| Formula | Space group | Case | Theory | Remark | Result | experiment |
|---|---|---|---|---|---|---|
| BaFe2Se3 | Pnma | - | optB88-vdW | in its own antiferromagnetic order | net moment 0.00 μB per atom | - |
| Ba2PtInO6 | Fm-3m | - | r2SCAN meta-GGA | - | electrons per atom (filled shells, In 5p) 0.7; band centre from the Fermi level (filled shells, In 5p) -4.56 eV; electrons per atom (filled shells, O 2p) 5.1; band centre from the Fermi level (filled shells, O 2p) -2.53 eV | - |
| GaAs0.5625P0.4375/Al0.1875Ga0.8125As0.625P0.375 interface on a (001) GaAs substrate | - | - | HSE06 with spin–orbit coupling | - | electron barrier from the first layer into the second 0.0559 eV; hole barrier from the first layer into the second 0.0925 eV; calculated first layer's gap 1.67 eV; calculated second layer's gap 1.82 eV | - |
| In6N3PAs2 | P3m1 | P3m1 order with 33% unlike pairs | DFT (PBEsol) | - | calculated band gap 0.00 eV | - |
| BiZrSbO6 | P-31c | - | r2SCAN meta-GGA | - | electrons per atom (filled shells, Bi 6s) 1.8; band centre from the valence band top (filled shells, Bi 6s) -8.46 eV; electrons per atom (filled shells, Bi 6p) 1.2; band centre from the valence band top (filled shells, Bi 6p) -4.23 eV; electrons per atom (filled shells, Zr 4d) 1.7; band centre from the valence band top (filled shells, Zr 4d) -3.75 eV | - |
| NdCdCr2O8 | I-4m2 | - | r²SCAN+U | - | net moment without 4f moments 0.00 μB per formula unit | - |
| rhombohedral perovskite LaCuO3 | - | - | r2SCAN meta-GGA | - | elastic constant (C11) 255 GPa; elastic constant (C12) 142 GPa; elastic constant (C13) 125 GPa; elastic constant (C33) 293 GPa; elastic constant (C44) 80.8 GPa; elastic constant (C14) 18.3 GPa | - |
| CuGa | C2/m | - | r2SCAN meta-GGA | - | unscreened plasma energy of free electrons 6.99 eV; least unscreened plasma energy over polarisations 6.25 eV; lowest plasmon 14.70 eV; plasmonic quality −ε1/ε2 at 633 nm 0.33; sunlight absorbed by an opaque piece 27 %; daylight through a 10 nm film 14 % | - |
| FrCuUTe3 | Cmcm | - | r²SCAN+rVV10 | - | energy of formation -0.95 eV per atom | - |
| Y2Co2Sn | Cmmm | - | r2SCAN meta-GGA | - | plasma frequency 3.09 eV; rms Fermi velocity 4.69 ×10⁵ m/s; resistivity times mean free path 25.5 ×10⁻¹⁶ Ω m²; lowest plasma frequency 1.78 eV; highest plasma frequency 4.12 eV; resistivity times mean free path along best axis 15.6 ×10⁻¹⁶ Ω m² | - |
| RbNa2PmI6 | R3 | - | HSE06 hybrid DFT | 4f levels left out | calculated least direct gap 4.40 eV; calculated band gap with spin-orbit coupling 4.01 eV; calculated least direct gap with spin-orbit coupling 4.07 eV | - |
| Cs2AgBr7 | I4/mmm | - | r²SCAN+rVV10 | - | electron density of states mass 1.9 m_e; effective density of conduction states at 300 K 6.6e+19 per cm³; distance to the next conduction band 0.00 eV; hole mass 0.11 m_e; hole density of states mass 0.22 m_e; effective density of valence states at 300 K 2.6e+18 per cm³ | - |
| NiCr2GeO6 | R3 | - | r²SCAN+U | - | elastic constant (C11) 390 GPa; elastic constant (C12) 162 GPa; elastic constant (C13) 147 GPa; elastic constant (C33) 351 GPa; elastic constant (C44) 127 GPa; elastic constant (C14) -1.6 GPa | - |
| BaYPt2Ga2 | P-3m1 | - | r2SCAN meta-GGA | - | plasma frequency 4.41 eV; rms Fermi velocity 5.62 ×10⁵ m/s; resistivity times mean free path 15.9 ×10⁻¹⁶ Ω m²; lowest plasma frequency 2.19 eV; highest plasma frequency 5.18 eV; resistivity times mean free path along best axis 12.2 ×10⁻¹⁶ Ω m² | - |
| SmPd2Si | Pnma | - | r2SCAN meta-GGA | - | energy of formation -0.98 eV per atom | - |
| Sr2VS4 | P2_1/m | - | HSE06 hybrid DFT | - | calculated least direct gap 1.95 eV | - |
| La4Cu3Zn | Pmm2 | - | r2SCAN meta-GGA | - | elastic constant (C44) 12.4 GPa; elastic constant (C55) 9.5 GPa; elastic constant (C66) 11.7 GPa | - |
| CrSiTe3 | R-3 | ε = +2.4% along [1-100], all other strain components zero | r²SCAN+rVV10 | - | calculated band gap 0.58 eV | unstrained CrSiTe3 (layered rhombohedral R-3): band gap 0.4 eV (single crystal, 300 K, UV-visible absorption) |
| FeV(P2O7)2 | P1 | - | r²SCAN+U | - | mean Bader charge (Fe) 2.10 e; mean Bader charge (V) 2.50 e; mean Bader charge (P) 3.89 e; mean Bader charge (O) -1.44 e | - |
| ordered Sc0.75Al0.25N | Cmc2_1 | - | r2SCAN meta-GGA | - | energy of formation -1.99 eV per atom | - |
| Sr2MgSb2 | Cmc2_1 | (110) surface plane, 9.2 Å thick layer | HSEsol | - | calculated band gap 1.21 eV | - |
| fcc Ni | - | at 300 kelvin | r2SCAN meta-GGA | - | median free path (heat carriers) 20 nm; median speed (heat carriers) 2.6 km/s; median lifetime (heat carriers) 6.0 ps | - |
| Zn2(O2)F4 | C2/m | - | r²SCAN+rVV10 | - | electron mass (along a) 3.5 m_e; electron mass (along b) 7.9 m_e | - |
| BaTm2S4 | Pnma | - | HSE06 hybrid DFT | 4f levels left out | calculated least direct gap 2.59 eV | - |